Calculated properties

Calculations on Au2ZnGeTe4 [I-4] with PET-OMat-S (machine-learned potential) yield a minimum optical phonon frequency ω_min at the Γ point (imaginary modes negative) of 20.13 cm⁻¹.

With hybrid DFT (HSE06), we obtain for Ca2Mn(PO4)2·2H2O [P-1] a maximum absolute site-projected moment within Mn spheres of 4.28 Bohr magnetons.

With r2SCAN+rVV10, we obtain for Ba2SnSbSe5 (100) [Cmc21] (Ba2SnSbSe5 termination above Ba2SnSbSe5) a surface relaxation Δz of the outer Sb atoms (relative to the slab center, outward positive) of -0.47 Å and a surface relaxation Δz of the outer Sn atoms (relative to the slab center, outward positive) of 0.15 Å.

Calculations on p-type carriers in rubidium thulium sulfide RbTmS2 [R-3m] with r2SCAN with spin–orbit coupling yield a maximum PF/τ at 300 K of 7.9 ×10¹⁰ W/(m K² s), a maximum PF/τ at 600 K of 20 ×10¹⁰ W/(m K² s) and a maximum PF/τ at 900 K of 38 ×10¹⁰ W/(m K² s).

As measured, undoped Bi0.5Eu0.5VO4 (alloy, I41/amd) has a band gap of 2.64 eV (diffuse reflectance). Calculations on a chemically disordered alloy of BixEu1−xVO4 (x = 0.5) [I41/amd] with hybrid DFT (HSE06) yield a theoretical VBM–CBM gap of 2.84 eV.

With r2SCAN and r2SCAN+rVV10, we obtain for Ba2GeTe2Se2 [P21/m] a highest LO frequency of the IR-active modes of 281 cm⁻¹.

Calculations on ordered Si0.5Ge0.125Sn0.375 [Cmm2] with DFT-PBEsol yield a bulk modulus K of 65 GPa.

With DFT (r2SCAN), we obtain for BaIr4In6 intermetallic [I-42m] an imaginary part of the interband dielectric function at 3 eV of 11 and an imaginary part of the interband dielectric function at 5 eV of 8.8.

Calculations on I-42d SiO2(001) on P-4m2 CdZnTe2(100) [zincblende (110)] with r2SCAN+rVV10 yield a shortest interfacial contact distance of 1.80 Å.

Calculations on Li2C2 [Immm] with r2SCAN with spin–orbit coupling yield a SOC-induced valence-band spin splitting of 0.00 meV, a valence-band spin-splitting strength α_v of 0.00 eV Å, a spin-orbit-induced spin splitting in the conduction band of 0.00 meV and a spin-splitting parameter α of the conduction band of 0.00 eV Å.

With hybrid DFT (HSE06), we obtain for the rubidium lithium arsenide RbLi2As [R3m] (remark: doubtful: it includes the strain energy of another functional's geometry) a ΔE_f of -0.64 eV/atom.

With DFT (r2SCAN), we obtain for the lanthanum rhodium zinc arsenide La2Rh4ZnAs3 [P-4m2] a ΔE_f of -1.00 eV/atom.

Calculations on the strontium cobalt iridium silicide SrCoIrSi2 [I-4m2] with DFT (r2SCAN) yield an elastic stiffness C11 of 247 GPa, an elastic stiffness C12 of 83.4 GPa, an elastic stiffness C13 of 52.8 GPa, an elastic stiffness C33 of 85.4 GPa, an elastic stiffness C44 of 87.5 GPa and an elastic stiffness C66 of 107 GPa.

When PbMoO4 (I41/a) is measured, the longitudinal speed of sound is 3.74 km/s, the transverse speed of sound is 1.876 km/s (298 K, Hill average from single-crystal elastic constants, ultrasonic pulse) and the Debye temperature is 190 K (from elastic constants). Calculations on wulfenite (PbMoO4) with DFT (r2SCAN) yield a bulk/shear modulus ratio of 2.89, a v_l of 4.03 km s⁻¹, a transverse speed of sound of 1.96 km s⁻¹, a v_m of 2.21 km s⁻¹, a Debye temperature θ_D of 267 K and an amorphous limit of the lattice thermal conductivity of 0.73 W/m-K.

With r2SCAN+rVV10, we obtain for C2H12ClNNa2O8P2 [P21/m] an elastic stiffness C46 of -1.4 GPa.

Calculations on ordered Hf1.75Ti0.25Ir [Imma] (middle one of the dopant pairs) with DFT (r2SCAN) yield a density of states within about 0.4 eV of the Fermi energy of 0.850 states/eV per atom.

Calculations on the copper oxide Cu8O7 [I-4m2] with DFT (r2SCAN) yield a net magnetization of 0.00 μB per atom.

Calculations on MgTiNiCu intermetallic [F-43m] with DFT-PBEsol yield a room-temperature resistivity of 27.8 uOhm cm.

With DFT (r2SCAN), we obtain for FeCo2 intermetallic [Cmcm] an elastic stiffness C11 of 373 GPa, an elastic stiffness C12 of 73.9 GPa, an elastic stiffness C13 of 153 GPa, an elastic stiffness C22 of 372 GPa, an elastic stiffness C23 of 153 GPa and an elastic stiffness C33 of 292 GPa.

Calculations on the cubic AlP (110)/tetragonal ZnSiAs2 (110) heterojunction with r2SCAN+rVV10 with HSE06 band edges (remark: not checked against measurements) yield a VBM of AlP relative to ZnSiAs2 of -1.08 eV and a CBM of AlP relative to ZnSiAs2 of -0.51 eV.

Calculations on Zr5Pb3Te [P63/mcm] with DFT (r2SCAN) yield a ΔE_f of -0.49 eV/atom.

Calculations on the thallium titanium oxide Tl2Ti4O9 [C2/m] with DFT (r2SCAN) yield a number of electrons in occupied 2p states per O atom of 4.9 and an occupied O 2p band center relative to the valence band maximum of -2.38 eV.

With hybrid DFT (HSE06), we obtain for the (100) surface of ScIn(PO4)2 [I-4m2] (ending in 2 O over ScInP2O4, from the bulk band edges) a surface ionisation energy of 9.19 eV.

Calculations on the copper tantalum vanadium telluride Cu6TaVTe8 [P-4m2] with r2SCAN+rVV10 yield a bulk modulus K of 38 GPa.